Simulation summary

Formula & Space group & System & observed & Functional & Paramagnet's gap by DMFT [eV] & Mass enhancement by DMFT & Electronic heat capacity coefficient γ by DMFT, per formula unit [mJ/(mol K²)] & Paramagnet's largest lasting local moment along one axis by DMFT [μB] & Largest instantaneous local moment along one axis by DMFT [μB] \\
\hline
cubic SrRuO3 & Pm-3m & j: 0.2, double counting: following, kelvin: 600 & SrRuO3 (Pnma): Sommerfeld coefficient 30 mJ/(mol K²) (from 1 to 7 K, by relaxation calorimetry, on a polycrystal); SrRuO3 (phase not stated): band gap 0 eV (metallic, no gap) & PBEsol+DMFT at 600 K with J = 0.2 eV, paramagnetic & 0.0 & 1.5 & 25.5 & 0.5 & 1.53 \\